Computed values

formula  symmetry  system  functional  remark  result  measured
NaH2PO4·H2O  Pna21  -  r²SCAN + SOC  -  spin-orbit-induced spin splitting in the valence band 1 meV; CB spin splitting 0.00 meV  -
barium indium rhodium oxide (Ba3InRhO6)  R-3c  electron carriers  HSE06 + SOC  -  Seebeck coefficient at 600 K and a carrier concentration of 1e+18 cm⁻³ -486 μV K⁻¹; Seebeck coefficient at 600 K and a carrier concentration of 1e+19 cm⁻³ -292 μV K⁻¹; Seebeck coefficient at 600 K and a carrier concentration of 1e+20 cm⁻³ -125 μV K⁻¹  -
GdPd3  Pm-3m  (110) surface  r²SCAN  -  electron work function 4.0 eV  -
V2Se3S  P-6m2  -  r²SCAN+rVV10  metallic, and in good metals electrons carry most of the heat  bulk/shear modulus ratio 1.77; v_l 3.88 km/s; shear wave velocity 2.20 km/s; average sound velocity 2.45 km/s; T_Debye 269 K; minimum lattice contribution to the thermal conductivity 0.63 W m-1 K-1  -
zinc titanium oxide (Zn2Ti3O8)  C2/m  p-type carriers  HSE06 + SOC  -  Seebeck coefficient at 900 K and a carrier concentration of 1e+18 cm⁻³ 807 μV K⁻¹; Seebeck coefficient at 900 K and a carrier concentration of 1e+19 cm⁻³ 609 μV K⁻¹; Seebeck coefficient at 900 K and a carrier concentration of 1e+20 cm⁻³ 411 μV K⁻¹; Seebeck coefficient at 900 K and a carrier concentration of 1e+21 cm⁻³ 214 μV K⁻¹  -
rubidium sodium barium fluoride (Rb2Na2BaF7)  C2/m  -  r²SCAN shifted to the HSE06 gap  -  n(0) 1.79; electronic contribution to the dielectric constant 3.20; 589 nm refractive index 1.69; double refraction at long wavelengths 0.779; birefringence at 589 nm 1.606; photon energy hν at the 1 per micron onset of direct absorption 1.39 eV  -
TlAlBr4  P2/c  -  HSE  -  theoretical VBM–CBM gap 5.0 eV  -
KTb(C2O4)(SO4)·H2O  P2_1/c  -  r²SCAN+rVV10  -  V/N 11 Å³ per atom  volume = 12.00 Å³/atom (173 K, diffraction)
Sn2As2Te5  P-3m1  -  r²SCAN + SOC  The undoped crystal's own electrons and holes change the coefficient by 10 μV/K or more up to 10¹⁹ per cm³ at 300 K, up to 10²⁰ at 600 K and up to 10²⁰ at 900 K, and the second set's often at heavier doping and lower temperature too. Those values hang on the gap, and on giving electrons and holes the same relaxation time. r2SCAN usually makes a gap too narrow  intrinsic a-axis thermopower at 300 K 119 μV K⁻¹; intrinsic a-axis thermopower at 600 K 71 μV K⁻¹; intrinsic c-axis thermopower at 300 K 211 μV K⁻¹; intrinsic c-axis thermopower at 600 K 164 μV K⁻¹  -
potassium lithium aluminum phosphide (K2LiAlP2)  Ibam  -  r²SCAN  -  elastic stiffness constant C11 70.7 GPa; elastic stiffness constant C12 18.9 GPa; elastic stiffness constant C13 7.8 GPa; elastic stiffness constant C22 45.3 GPa; elastic stiffness constant C23 17.3 GPa; elastic stiffness constant C33 82.6 GPa  -
barium strontium magnesium arsenide (BaSrMgAs2)  Cmc2_1  temp. 300 K  r²SCAN+rVV10  -  κ_L along a 2.7 W m-1 K-1; lattice thermal conductivity along the b axis 1.4 W m-1 K-1; c-axis lattice thermal conductivity 2.1 W m-1 K-1  -
pyrite-type zinc disulfide  -  -  BLYP  -  theoretical VBM–CBM gap 1.3 eV  band gap = 2.7 eV
K2Zr(IO3)6  R-3  -  r²SCAN  -  elastic stiffness constant C11 63.1 GPa; elastic stiffness constant C12 15.7 GPa; elastic stiffness constant C13 8.7 GPa; elastic stiffness constant C33 52.8 GPa; elastic stiffness constant C44 21.0 GPa; elastic stiffness constant C14 -0.4 GPa  -
lanthanum magnesium zinc germanide (LaMgZnGe2)  I-4m2  -  r²SCAN  -  magnitude of the Mg quadrupole coupling constant 2.45 MHz; highest Mg NQR frequency 0.736 MHz; EFG V_zz (Zn) 0.10 ×10²¹ V/m²; Zn-site field-gradient asymmetry parameter 0.00; magnitude of the Zn quadrupole coupling constant 0.306 MHz; highest Zn NQR frequency 0.092 MHz  -
lithium copper uranium chloride (LiCu2UCl8)  P-1  -  HSE  -  largest unsigned sphere-projected magnetic moment among uranium sites 1.86 μB; largest unsigned sphere-projected magnetic moment among copper sites 0.39 μB  -
magnesium rhenium nitride (MgReN3)  C2/c  -  r²SCAN  -  bulk modulus K 34 GPa  -